First-principles data

Q: What does r2SCAN+rVV10 give for C16H24MgN2O8 (P-1, no. 2)?
A: The V/N is 8.8 Å^3/atom.

Task: estimate the r2SCAN+rVV10 result for amorphous Al81Si19 oxide (remark: a learned potential made the glass).
Answer: density d 3.01 g/cm³

Q: What does r2SCAN meta-GGA give for La2NiPaS5 (Cmc21, no. 36)?
A: The Fermi-level DOS projected onto La 5d orbitals (per eV per La atom) is 0.079, the Fermi-level DOS projected onto La 4f orbitals (per eV per La atom) is 0.020, the Fermi-level DOS projected onto Ni 3d orbitals (per eV per Ni atom) is 0.30, the Fermi-level DOS projected onto Pa 6d orbitals (per eV per Pa atom) is 0.11, the Fermi-level DOS projected onto Pa 5f orbitals (per eV per Pa atom) is 0.46 and the Fermi-level DOS projected onto S 3p orbitals (per eV per S atom) is 0.028.

Q: What does r2SCAN+DMFT at 600 K with a fixed double counting give for Mn3Ir5 (Cmmm, no. 65)?
A: The magnetic-ion character at the poorer band edge in DMFT, set to 0 if gapless or if a wide band determines the gap is 0.00 % and the mean persistent Mn moment (DMFT) is 2.25 μB.

Task: estimate the r2SCAN+rVV10 result for Sr2Nb5O9 (001) on a TaRuSb (110) substrate (remark: this method failed a lab check: work of separation).
Answer: work of separation W_sep 1.58 J/m²

Task: estimate the r2SCAN+U result for K2Cu3(SeO3)4 (P-1, no. 2).
Answer: maximum local magnetic moment 0.73 μB, saturation magnetization 0.00 T and lowest energy among non-FM spin configurations, referenced to FM -6 meV per magnetic atom

Task: estimate the r2SCAN shifted to the HSE06 gap result for InRhTeO6 (P-31c, no. 163).
Answer: index of refraction at 589 nm for light polarized perpendicular to the c-axis 2.35 and index of refraction along c at a wavelength of 589 nm 2.11

Task: estimate the r2SCAN meta-GGA result for Ni2CoS3 (P3m1, no. 156).
Answer: Ni 3d PDOS per atom integrated over occupied states 8.6, band center ε_3d − E_F of occupied Ni states -2.36 eV, Co 3d PDOS per atom integrated over occupied states 7.5, band center ε_3d − E_F of occupied Co states -2.70 eV, S 3p PDOS per atom integrated over occupied states 4.7 and band center ε_3p − E_F of occupied S states -4.46 eV

Task: estimate the r2SCAN meta-GGA result for MgZnGa (F-43m, no. 216).
Answer: lowest zone-center optical phonon frequency (negative if imaginary) 154.9 cm-1, EPC constant λ 0.389 and electronic MFP λ_e (T = 300 K) 14.72 nm

Q: What does DFT (PBEsol) give for CaZnPH (P63mc, no. 186)?
A: The V/N is 16.1 Å^3/atom.

Q: What does r2SCAN+rVV10 with HSE06 band edges give for MgB7 (001) covered by CsS (011)?
A: The valence band offset E_v(CsS) − E_v(MgB7) is 0.93 eV and the conduction band offset E_c(CsS) − E_c(MgB7) is 1.48 eV.

Q: What does r2SCAN+D3(BJ) give for nitrogen on the oxygen site (site 2 of 3) in ordered Hg0.25Zn0.75O (Pmn21, no. 31) (1/16 substitution)?
A: The energy of substitution is 4.36 eV.

Task: estimate the DFT-LDA result for Hg3STeSe (Cc).
Answer: E_form -0.20 eV per atom

Q: What does r2SCAN+rVV10 shifted to the HSE06 gap give for Hg2BrF (Cm, no. 8)?
A: The n_∞ is 2.22, the electronic contribution to the dielectric constant is 4.95, the RI at 589 nm is 2.38, the optical anisotropy Δn in the long-wavelength limit is 0.496, the birefringence value (Δn) at λ = 589 nm is 0.655 and the V-number is 9.3.

Q: What does r2SCAN meta-GGA give for AgCuCdSnSeS3 (P1, no. 1) (+3% biaxial (010) strain at constant perpendicular cell length)?
A: The lowest zone-center optical phonon frequency (negative if imaginary) is 45.57 cm-1.

Q: What does r2SCAN+rVV10 give for C12H8F12I2N2 (P-1, no. 2)?
A: The magnitude of the I quadrupole coupling constant is 2067 MHz and the max. NQR freq. (I) is 620 MHz.

Q: What does r2SCAN meta-GGA give for Nb9Pt4Ga (I4/mcm)?
A: The real part of the dielectric function at 633 nm is -4.1 and the imaginary part of the dielectric function at 633 nm is 32.

Q: What does HSE06 hybrid DFT give for sulfur on the indium site in YIn3S6 (P21/m, no. 11) (on the 2e position, fractional coordinates 0.6, 0.25, 0.17)?
A: The (3+/+) thermodynamic transition level above the valence band edge is 0.59 eV, the (3+/+) thermodynamic transition level below the conduction band edge is 1.39 eV, the (+/-) thermodynamic transition level above the valence band edge is 0.81 eV and the (+/-) thermodynamic transition level below the conduction band edge is 1.16 eV.

Q: What does r2SCAN meta-GGA give for SrYPt10 (Pmmm, no. 47)?
A: The R at λ = 450 nm is 59 %, the R at λ = 550 nm is 65 %, the R at λ = 633 nm is 66 % and the R at λ = 650 nm is 66 %.

Task: estimate the r2SCAN+rVV10 result for BaPtAuBi2 (P21/m, no. 11).
Answer: Fermi-level DOS projected onto Ba 5d orbitals (per eV per Ba atom) 0.24, Fermi-level DOS projected onto Pt 5d orbitals (per eV per Pt atom) 0.23, Fermi-level DOS projected onto Au 5d orbitals (per eV per Au atom) 0.081, Fermi-level DOS projected onto Bi 6s orbitals (per eV per Bi atom) 0.030 and Fermi-level DOS projected onto Bi 6p orbitals (per eV per Bi atom) 0.38

Task: estimate the r2SCAN meta-GGA result for BaMgCu2 (P63/mmc, no. 194).
Answer: bare plasma frequency ω_pl 4.45 eV, Fermi velocity v_F (rms) 5.68 ×10⁵ m/s, product of resistivity and mean free path 15.5 ×10⁻¹⁶ Ω m², plasma frequency along the direction where it is lowest 3.40 eV, Drude plasma energy (maximum over directions) 4.89 eV and resistivity × MFP along the best axis 13.4 ×10⁻¹⁶ Ω m²

Task: estimate the r2SCAN meta-GGA result for La3Rh4Ga4 (C2/m, no. 12).
Answer: unscreened Drude ħω_p 3.53 eV, minimum Drude plasma frequency over polarization directions 2.47 eV, lowest plasmon energy ħω_pl 12.88 eV, plasmonic quality factor −ε_1/ε_2 at 633 nm 0.11, solar absorptance of an opaque sample 39 % and VLT (10 nm film) 24 %

Q: What does HSE06 hybrid DFT give for Tl5TaS4Cl2 (Amm2, no. 38)?
A: The theoretical minimum vertical gap between the valence and conduction bands is 2.51 eV, the theoretical band-gap energy (incl. SOC) is 2.10 eV and the theoretical minimum vertical band gap in the presence of SOC is 2.34 eV.

Q: What does r2SCAN meta-GGA give for NaHf2Ta4Bi2 (Pmmm, no. 47)?
A: The ρ_calc is 11.78 g/cm³, the decomposition energy (negative if stable) is 184 meV/atom, the crystal binding energy relative to isolated atoms is 5.57 eV per atom and the N(E_F) is 0.85 per eV per atom.

Q: What does r2SCAN meta-GGA give for V2Mo8Al (C2/m, no. 12)?
A: The stiffness matrix element C46 is -12.8 GPa.

Q: What does r2SCAN+rVV10 give for C2H10N2O8P2Zn2 (C2/c, no. 15)?
A: The V/N is 9.0 Å^3/atom.
In experiments on C2H10N2O8P2Zn2 (C2/c), the volume is 9.42 Å³/atom (293 K, diffraction).

Q: What does r2SCAN meta-GGA give for a Ca2AuO2Br(11-20) slab (R-3m, no. 166) (3.8 Å thick film)?
A: The surface energy σ is 0.69 J/m².

Task: estimate the N12 result for Ag6BiPSe8 (F-43m).
Answer: mean density of states in a window of roughly ±0.4 eV centred on E_F 0.492 states/eV per atom and mixing energy relative to Ag3BiSe4 and Ag3PSe4 in the P-43m structure 25.16 meV/atom

Task: estimate the r2SCAN+rVV10 with HSE06 band edges result for Rh (001) on WO3 (010) (monoclinic tungsten trioxide structure).
Answer: Schottky barrier height for electrons 0.0546 eV

Task: estimate the HSE06 hybrid DFT result for Zn2GaAsO6 (C2/c, no. 15).
Answer: theoretical minimum vertical gap between the valence and conduction bands 3.96 eV and theoretical band-gap energy (incl. SOC) 3.92 eV

Q: What does HSE06 hybrid DFT give for AuCoO2 (P63/mmc, no. 194)?
A: The theoretical band gap is 1.44 eV.

Task: estimate the r2SCAN+rVV10 result for K3BiPu2Te6 (C2/m, no. 12).
Answer: m_h at 3° to [100] 1.5 m0, m_h at 3° to the (001) plane normal 16 m0 and hole effective mass along the b axis 38 m0